{"formula": "La2InGe2", "sg": "P4/mbm", "case": "Pb substituting for In, 1 in 6", "xc": "r2SCAN", "unit-cell parameter a [Å]": 7.731, "unit-cell parameter c [Å]": 4.454, "average distance from the dopant site to its 4 nearest neighbors [Å]": 3.149, "volume change per atom [%]": 0.512}
{"formula": "Co3Rh2", "sg": "No. 139", "xc": "PBEsol", "unit-cell parameter a [Å]": 2.597, "unit-cell parameter c [Å]": 17.45, "volumetric mass density [g cm⁻³]": 10.80, "mean nearest-neighbour (NN) spacing [Å]": 2.487, "mean separation ⟨d⟩ between rhodium and its 12 closest neighbors [Å]": 2.612}
{"formula": "SrCaF4", "sg": "P4/mmm", "case": "-1% biaxial strain in the (001) plane", "xc": "HSE06", "unit-cell parameter a [Å]": 3.942, "unit-cell parameter c [Å]": 17.10, "volumetric mass density [g cm⁻³]": 3.818, "mean nearest-neighbour (NN) spacing [Å]": 2.424, "minimum distance from Sr to its nearest neighbors [Å]": 2.473, "largest Sr–ligand distance in the first coordination shell [Å]": 2.475}
{"formula": "ThSi2-type USi2", "xc": "r2SCAN", "unit-cell parameter a [Å]": 3.969, "unit-cell parameter c [Å]": 14.112, "observed": "a = 3.98 Å (X-ray diffraction)"}
{"formula": "CoPt2Ge4", "sg": "C2/m", "xc": "r2SCAN", "unit-cell parameter a [Å]": 11.99, "b [Å]": 3.383, "unit-cell parameter c [Å]": 6.192, "volumetric mass density [g cm⁻³]": 10.99, "mean nearest-neighbour (NN) spacing [Å]": 2.427, "conventional unit cell angle β [deg]": 117.2}
{"formula": "RhZr", "sg": "No. 65", "xc": "PBEsol", "unit-cell parameter a [Å]": 6.476, "b [Å]": 6.859, "unit-cell parameter c [Å]": 3.102, "volumetric mass density [g cm⁻³]": 9.358, "mean nearest-neighbour (NN) spacing [Å]": 2.771, "mean separation ⟨d⟩ between rhodium and its 13 closest neighbors [Å]": 2.957}
{"formula": "Cu2Pd3W", "sg": "No. 123", "case": "ε_biax = +1% in the (001) plane", "xc": "r2SCAN", "unit-cell parameter a [Å]": 2.802, "unit-cell parameter c [Å]": 10.62, "volumetric mass density [g cm⁻³]": 12.55, "mean nearest-neighbour (NN) spacing [Å]": 2.633, "minimum distance from Pd to its nearest neighbors [Å]": 2.588, "largest Pd–ligand distance in the first coordination shell [Å]": 2.802}
{"formula": "CuPt", "sg": "No. 59", "xc": "r2SCAN", "unit-cell parameter a [Å]": 2.751, "b [Å]": 4.553, "unit-cell parameter c [Å]": 4.406, "volumetric mass density [g cm⁻³]": 15.57, "mean nearest-neighbour (NN) spacing [Å]": 2.590, "shortest distance between platinum and a neighbouring atom [Å]": 2.590, "observed": "CuPt (hongshiite, R-3m): density 15.75 g/cm³"}